Simulation summary

Within r2SCAN, hexagonal diamond Sn is found to have an imaginary part of the dielectric constant due to interband transitions at 0.5 eV of 3.0, an imaginary part of the dielectric constant due to interband transitions at 0.75 eV of 3.7, an imaginary part of the dielectric constant due to interband transitions at 1 eV of 4.2, an imaginary part of the dielectric constant due to interband transitions at 1.25 eV of 7.8, an imaginary part of the dielectric constant due to interband transitions at 1.5 eV of 9.6 and an imaginary part of the dielectric constant due to interband transitions at 2 eV of 16.

FrLi2As in Pmmn was studied in r2SCAN+rVV10, where its convex hull distance ΔE_hull equals 0.0 meV/atom, its D_calc equals 4.77 g/cm3 and its formation energy per atom including spin-orbit coupling equals -0.695 eV/atom.

Within HSE06 with r2SCAN's spin-orbit shift, monolayer SnSe2 stacked on monolayer PdSe2 is found to have a calculated bandgap of the bottom layer of 2.25 eV and a calculated bandgap of the top layer of 1.45 eV.

Within HSE06, RbTl2Al3F12 in R-3m is found to have a calculated band-gap energy of 6.82 eV.

HfZr2Ni4Ge4 in Immm was studied in r2SCAN, where its unscreened Drude plasma frequency ħω_p equals 2.15 eV, its smallest principal Drude plasma energy ħω_p equals 1.21 eV, its lowest plasmon frequency equals 18.46 eV, its opaque-surface solar absorptance α_sol equals 48 %, its luminous transmittance of a 10 nm thick film equals 23 % and its hyperbolic bandwidth equals 0.00 eV.

ordered Mg0.5Hg0.5Se in R-3m was studied in PBEsol, where its volume equals 27.9 Å^3/atom.

Within r2SCAN+rVV10, C12H33F12N6NaO12Si2 in P-1 is found to have an elastic constant C24 of -6.0 GPa, an elastic constant C25 of 0.4 GPa, an elastic constant C26 of 5.8 GPa, an elastic constant C34 of 3.4 GPa, an elastic constant C35 of 0.5 GPa and an elastic constant C36 of 3.1 GPa.

Sn8GePb7 in P-4 (under biaxial strain of -2.4% in the (110) plane) was studied in PET-MAD-S 1.6 (machine-learned potential), where its volume equals 36.3 Å^3/atom.

Substitutional fluorine on the selenium site in pyrite-type FeSe2 was studied in r2SCAN with HSE06 band edges, where its ZPL energy for hole capture by the 0 charge state equals 1.23 eV, its Franck-Condon shift dFC for capture of a hole by a center of charge 0 equals 0.14 eV, its avg. phonon energy (h⁺ capture at q = 0) equals 30 meV, its HR factor S, lower limit (h⁺ capture, charge state 0) equals 4.7, its classical activation energy for non-radiative capture of a hole by the defect with charge 0 equals 2.14 eV and its emission maximum assuming radiative hole capture by a center of charge 0 equals 1.09 eV.

Within r2SCAN, CaZrPd2 in P4/mmm is found to have a shear modulus of 33 GPa and a Young's modulus (Y) of 87 GPa.

Within HSEsol, CaAgZnSi2 in I-4m2 (under biaxial strain of +3% in the (001) plane) (remark: without LO-TO splitting) is found to have a highest phonon wavenumber at q = 0 (without LO–TO splitting) of 467 cm⁻¹.

Within r2SCAN, Pd7In in I4/mmm is found to have an optical dielectric constant (real part, 633 nm) of -12 and an imaginary permittivity ε″ at 633 nm of 18.

ordered In0.6Ga0.4P0.4Sb0.6 in R3m was studied in SevenNet-l3i5 (machine-learned potential), where its volume equals 29.7 Å^3/atom.

BaCoS2 in P-1 was studied in r2SCAN, where its Ba 5p orbital occupancy per atom equals 6.0, its Ba 5p-band center vs. VBM (occupied states) equals -13.12 eV, its Co 3d orbital occupancy per atom equals 7.5, its Co 3d-band center vs. VBM (occupied states) equals -2.73 eV, its S 3p orbital occupancy per atom equals 5.2 and its S 3p-band center vs. VBM (occupied states) equals -3.12 eV.

Within r2SCAN+U, CsIn2NpBr6 in R3 is found to have a magnetic moment per atom of 0.40 Bohr magnetons per atom.

Within PBEsol, SrCaSb in I4/mmm (under 8 GPa) is found to have a softest optical mode frequency at q = 0 (negative if unstable) of 67.67 cm⁻¹.

MnNi2Pt in P4/mmm was studied in r2SCAN, where its plasma frequency equals 5.81 eV, its root mean square (RMS) electron velocity on the Fermi surface equals 5.85 ×10⁵ m/s, its electrical resistivity times electron MFP equals 9.70 ×10⁻¹⁶ Ω m², its smallest principal plasma frequency equals 5.58 eV, its maximum Drude plasma frequency equals 5.92 eV and its ρλ product along the best axis equals 9.38 ×10⁻¹⁶ Ω m².

Within r2SCAN, glassy Al–Si–B–O–N (23.9 at.% Al, 8.4 at.% Si, 7.6 at.% B, 53 at.% O and 7.2 at.% N) (remark: a learned potential made the glass) is found to have a static relative permittivity εr of 6.838.

Substitutional nitrogen on the oxygen site in monoclinic Sr2ZnWO6 (Wyckoff position 4e at (0.27, 0.72, 0.03)) was studied in r2SCAN with HSE06 band edges (remark: The perfect crystal gains by a distortion that a defect or a carrier set off in another calculation, so it is probably unstable at 0 K, and these numbers are for the undistorted form), where its E_ZPL (electron capture, initial charge 0) equals 2.98 eV, its relaxation energy for electron capture in charge state 0 equals 1.50 eV, its average phonon energy for electron capture in charge state 0 equals 52 meV, its lower bound on the Huang–Rhys factor S for electron capture in charge state 0 equals 28.7, its classical barrier for nonradiative electron capture in the 0 charge state equals 0.37 eV and its luminescence peak if a centre of charge 0 captures an electron radiatively equals 1.49 eV.

BaCa2MgSi2O8 in P-3 was studied in r2SCAN, where its vibrational Helmholtz energy A_vib at 50 K equals 76 meV/atom, its vibrational Helmholtz energy A_vib at 100 K equals 74 meV/atom, its vibrational Helmholtz energy A_vib at 200 K equals 65 meV/atom, its vibrational Helmholtz energy A_vib at 298 K equals 50 meV/atom, its vibrational Helmholtz energy A_vib at 600 K equals -33 meV/atom and its vibrational Helmholtz energy A_vib at 1000 K equals -197 meV/atom.

Within r2SCAN+rVV10, F-43m CdSe(110) on F-43m InP(110) is found to have an Ev(film) - Ev(substrate) of -0.41 eV.

Mg2Rh4AlSn in P4/mmm was studied in r2SCAN, where its elastic constant C11 equals 300 GPa, its elastic constant C12 equals 95.0 GPa, its elastic constant C13 equals 112 GPa, its elastic constant C33 equals 290 GPa, its elastic constant C44 equals 102 GPa and its elastic constant C66 equals 89.5 GPa.

Within r2SCAN, LuAgS2 in I4_1/amd is found to have a mean Ag Bader volume of 19.6 Å3, a mean Lu Bader volume of 13.7 Å3 and a mean S Bader volume of 25.5 Å3.

Rb4HCl2Br in P2/m was studied in PET-OMAD-S+D3(BJ) (machine-learned potential), where its E_f equals -1.59 eV/atom.

Pt3AlSi5 in C2/c was studied in r2SCAN, where its K0 equals 169 GPa.

Within r2SCAN, La2Rh4ZnGe3 in P-4m2 is found to have an unscreened Drude plasma frequency ħω_p of 3.67 eV, a smallest principal Drude plasma energy ħω_p of 2.51 eV, a lowest plasmon frequency of 14.23 eV, an opaque-surface solar absorptance α_sol of 43 %, a luminous transmittance of a 10 nm thick film of 28 % and a hyperbolic bandwidth of 0.00 eV.

Hf2ZrCu4Si4 in Immm was studied in r2SCAN, where its Si 3p orbital occupancy per atom equals 3.2 and its Si 3p-band center vs. EF (occupied states) equals -4.19 eV.

Bi6ZrO8(PO4)2 in C2 was studied in r2SCAN, where its elastic constant C11 equals 87.9 GPa, its elastic constant C12 equals 27.7 GPa, its elastic constant C13 equals 47.0 GPa, its elastic constant C22 equals 157 GPa, its elastic constant C23 equals 32.1 GPa and its elastic constant C33 equals 131 GPa.

Y7Ir2S2 in Imm2 was studied in r2SCAN, where its unscreened Drude plasma frequency ħω_p equals 1.44 eV, its smallest principal Drude plasma energy ħω_p equals 0.74 eV, its lowest plasmon frequency equals 14.97 eV, its opaque-surface solar absorptance α_sol equals 52 %, its luminous transmittance of a 10 nm thick film equals 42 % and its hyperbolic bandwidth equals 0.00 eV.

BaIrGa3 in Imma was studied in r2SCAN, where its elastic constant C11 equals 109 GPa, its elastic constant C12 equals 33.4 GPa, its elastic constant C13 equals 94.5 GPa, its elastic constant C22 equals 194 GPa, its elastic constant C23 equals 42.1 GPa and its elastic constant C33 equals 138 GPa.

NaAuSe2 in P2_1/c was studied in r2SCAN, where its volume equals 24.3 Å^3/atom. Measurements on NaAuSe2 (P21/c) find a volume of 23.74 Å³/atom (diffraction).

Within r2SCAN, Li3Tb2ErSe6 in C2/m is found to have a mean Bader effective charge QB of Li of 0.91 e, a mean Bader effective charge QB of Tb of 1.88 e, a mean Bader effective charge QB of Er of 1.90 e and a mean Bader effective charge QB of Se of -1.40 e.